Computed values

crystal, space group, system, theory, computed width of the largest electronic gap close to EF [eV], computed occupied-unoccupied gap [eV], measured
LiAlSe2, I-42d, -, HSE06, 3.968, 3.968, "LiAlSe2 (Pna21): band gap 3.6 eV (powder, optical band gap)"
Ge5 Si1, "P-1, no. 2", "point defect Ga_Ge (site 5 of 5), 1 in 20", HSE06, 0.583, 0.000, -